Simulation summary

Crystal, Symmetry, System, experiment, Functional, Result
Sc3In3Ga2N8, "Cm, no. 8", "neutral Ga antisite on the In site (Ga_In) (site 3 of 3), 48-atom supercell", -, HLE17, calculated widest band gap in the vicinity of the Fermi level 1.590 eV; calculated E_LUMO − E_HOMO 1.590 eV
beta-Li3TaO4, -, -, smallest direct gap = 4.85 eV (diffuse reflectance), HSE06, calculated energy gap 6.24 eV
PdAu2Ga2, C2/m, -, -, r2SCAN, density of states at the Fermi level with spin-orbit coupling 0.24 per eV per atom
Be2Si2P3As, "C2, no. 5", "Sn replacing Si (Sn_Si), substituted fraction x = 1/16", -, HSE06, calculated widest band gap in the vicinity of the Fermi level 1.635 eV; calculated E_LUMO − E_HOMO 1.635 eV